Simulation summary

Formula, Space group, Case, lab value, Functional, Result
MoGe, P6̄m2, -, -, r2SCAN, atomic volume 16 Å^3/atom
(C12H8Cl)Cl, P21, -, -, r2SCAN+D4, mass density 1.53 g cm⁻³; energy relative to competing phases 250 meV/atom
cubic boron arsenide, F4̄3m, "-2.25% uniaxial strain along [110], other dimensions held", "unstrained BAs (cubic (zinc blende), F-43m): band gap = 1.82 eV (single crystal, 300 K, UV-visible absorption)", GFN1-xTB (tight binding), calculated band gap 1.0 eV
NbScN₂, P6₃/mmc, -, -, r2SCAN+rVV10, calculated minimum direct band gap 0.06 eV
Al₂AsN, P4̄m2, -, -, LAK, density of electronic states g(E) within roughly 0.4 eV on either side of the Fermi level 0.148 states/eV per atom
MgMn3Ni3Ir, R-3m, -, -, r2SCAN, mass density 8.83 g cm⁻³; energy relative to competing phases 31 meV/atom; crystal binding energy relative to isolated atoms 4.36 eV atom⁻¹; density of states at the Fermi level 0.23 per eV per atom
KB₂H₇, P2₁2₁2₁, -, -, r2SCAN, atomic volume 11 Å^3/atom
CsVO3, Imma, -, -, HSE06, calculated minimum direct band gap 4.57 eV
BaAl4O7, C2/c, -, -, r2SCAN, net magnetic moment μ 0.0 Bohr magnetons per atom
Li₄Ca₃C₅O₁₅, C2, -, -, G0W0@r2SCAN, G0W0-corrected r2SCAN minimum direct band gap 8.86 eV; direct QP gap minus fundamental QP gap (G_0W_0 from r2SCAN) 0.31 eV
Fe₂BaSe₄, I4/m, -, -, HSE06, net magnetic moment μ 0.0 Bohr magnetons per atom
Cu₂La, P6/mmm, "+2.4% uniaxial strain along [0001], other dimensions held", -, PBEsol, "in-plane ρλ product 9.683 10⁻¹⁶ Ω m²; ρ_0λ along c 16.20 10⁻¹⁶ Ω m²; energy difference ΔE with respect to the unstrained lattice 2.878 meV/atom; σ (uniaxial, tension positive) 1.768 GPa"
RbSbO3, R-3, -, -, r2SCAN, mass density 5.10 g cm⁻³; energy relative to competing phases -57 meV/atom; crystal binding energy relative to isolated atoms 4.10 eV atom⁻¹
Mn₂ZnK₂O₇, P4̄2₁m, -, -, r2SCAN+U, net magnetic moment μ 0.0 Bohr magnetons per atom
InCrO3, R3c, -, -, PBEsol, mass density 6.59 g cm⁻³
potassium tetrabromopalladate(II) (K₂PdBr₄), P4/mmm, +3% uniaxial strain along [001], -, r2SCAN, avg. transverse strain ε_T -0.533 %